Simulation summary

Calculations on Ga₄Mg₃O₉ (P1̄) with HSE06 hybrid DFT yield a formation energy of -2.19 eV per atom.
Calculations on CuPd₂Zr (I4/mmm) with DFT (PBEsol) yield a formation energy of -0.63 eV per atom.
Calculations on Hf7B10N2 (P-6m2) with r2SCAN meta-GGA yield a formation energy of -1.22 eV per atom.
With r2SCAN meta-GGA, we obtain for AgBa₂Pt (Amm2) a formation energy of -0.56 eV per atom.
Calculations on CsO₄OsRb₂ (I4̄m2) with r2SCAN meta-GGA yield a formation energy of -1.49 eV per atom.
With optB88-vdW, we obtain for As₂PdU (P4/nmm) (remark: doubtful: it includes the strain energy of another functional's geometry) a formation energy of -0.62 eV per atom.
Calculations on AsBrTe (P2₁/m) with PET-OMat-S+D3(BJ) (machine-learned potential) yield a formation energy of -0.34 eV per atom.
With r2SCAN meta-GGA, we obtain for Pb₂CmSbO₆ (C2/c) a formation energy of -1.97 eV per atom.
With HSE06 hybrid DFT, we obtain for BaCaLa₂Rh (P4/mmm) (remark: doubtful: it includes the strain energy of another functional's geometry) a formation energy of -0.36 eV per atom.
With r2SCAN meta-GGA, we obtain for CoGaV₆ (Pm3̄) a formation energy of -0.18 eV per atom.
Calculations on W3N5 (Cm) with r2SCAN meta-GGA yield a formation energy of -0.49 eV per atom.
With r2SCAN meta-GGA, we obtain for HfN₄Zr₂ (Pnma) a formation energy of -1.78 eV per atom.
With PET-MAD-S 1.6 (machine-learned potential), we obtain for Au₂CdGeSe₃Te (Cm) a formation energy of -0.21 eV per atom.
With r2SCAN meta-GGA, we obtain for CGaMo₂ (R3m) a formation energy of -0.12 eV per atom.
With r2SCAN meta-GGA, we obtain for a random alloy of Sc0.875Bi0.125VO4 (I41/amd) a formation energy of -3.00 eV per atom.
Calculations on AgRb₂S₄V (Fddd) with optB86b-vdW yield a formation energy of -1.02 eV per atom.
Calculations on Cs3LaNb2O8 (P-3m1) with r2SCAN meta-GGA yield a formation energy of -2.82 eV per atom.
Calculations on Fe₇InN₂ (P4/mmm) with DFT (PBEsol) yield a formation energy of -0.11 eV per atom.
With r2SCAN+rVV10, we obtain for PbSnZr₆ (P6̄m2) (superlattice, 1/1 stacking) (remark: doubtful: it includes the strain energy of another functional's geometry) a formation energy of -0.32 eV per atom.
With r2SCAN meta-GGA, we obtain for In₂Mg₇Ni₂ (Immm) a formation energy of -0.08 eV per atom.
With r2SCAN meta-GGA, we obtain for AlO₂Pd (R3̄m) a formation energy of -2.23 eV per atom.
Calculations on BaTe₂Tl₂ (R3̄m) with HSE06+D3 yield a formation energy of -0.98 eV per atom.
Calculations on ordered Hg₀.₇₅Zn₀.₂₅Te (I4̄2m) with HSE06 hybrid DFT yield a formation energy of -0.36 eV per atom.
Calculations on MgSi₃Sr₂Zn₄ (P4̄m2) with r2SCAN meta-GGA yield a formation energy of -0.33 eV per atom.
With r2SCAN+U, we obtain for Ba₂CaCu₂MoO₈ (P4/mmm) a formation energy of -2.23 eV per atom.
With r2SCAN0, we obtain for demicheleite-(I) (BiIS) a formation energy of -0.47 eV per atom. In experiments on it, the formation enthalpy is -116.3 kJ/mol (powder, 298 K, decomposition pressure measurements).
Calculations on ordered CaI₁.₂₅Cl₀.₇₅ (Cm) with HSE06+D3(BJ) yield a formation energy of -2.34 eV per atom.
With r2SCAN meta-GGA, we obtain for Y2MnGe3 (Pmm2) a formation energy of -0.62 eV per atom.
With HSE06 hybrid DFT, we obtain for cubic BaO₃Ti a formation energy of -3.22 eV per atom. Measurements on BaO3Ti (P4mm) find a formation enthalpy of -1659.8 kJ/mol (298 K).
With RPA@r2SCAN, we obtain for SiCP2 (Pmn21) a formation energy of 0.38 eV per atom.
With r2SCAN meta-GGA, we obtain for Ga₃La₂MgPd₄ (P4̄m2) a formation energy of -0.82 eV per atom.
Calculations on half-Heusler HfNiSn (F4̄3m) with r2SCAN meta-GGA yield a formation energy of -0.68 eV per atom.